| Formula | Symmetry | System | Method | Computed band gap [eV] | lab value |
|---|---|---|---|---|---|
| wolframite-type MgMoO4 | P2/c | - | PBE0 | 4.8 | MgMoO4 (C2/m): optical gap 4.97 eV (the energy at which the edge's Urbach tails converge, from 100 to 500 K, by optical absorption, on a single crystal) |
| Al6 As5 P1 | P-4m2 | P = 4 GPa | TM | 1.3 | - |